DFT results

Task: estimate the r²SCAN+D3(BJ) result for V2Sn3S6Se4 in P3m1 (+1% [11-20] uniaxial strain).
Answer: calculated bandgap energy 0.00 eV

Q: What does HSE06 hybrid DFT give for the (100) facet of Eu2CN2Cl2 in C2/m (9.4 Å slab)?
A: The calculated bandgap energy is 1.87 eV.

Q: What does r²SCAN+rVV10 give for Lu4CoCl5 in C2/m?
A: The calculated bandgap energy is 0.00 eV.

Task: estimate the r²SCAN+D3(BJ)-ATM+SOC result for lanthanum yttriate (LaYO3) in R-3.
Answer: calculated bandgap energy 4.51 eV

Task: estimate the r2SCAN meta-GGA result for Ti12Fe12N5 in F-43m.
Answer: calculated bandgap energy 0.00 eV

Q: What does HSE06 hybrid DFT give for Ga2Te2Se in Imm2?
A: The calculated bandgap energy is 1.90 eV.
Measurements on Ga2Te2Se (defect zincblende with ordered vacancy planes, F-43m) find a band gap of 1.22 eV (optical transmission and reflectance).

Q: What does HSE06 hybrid DFT give for Mn2Si3O8 in P-1?
A: The calculated bandgap energy is 3.31 eV.

Task: estimate the HSE06 hybrid DFT result for BaRh2GaAs in I4mm.
Answer: calculated bandgap energy 0.00 eV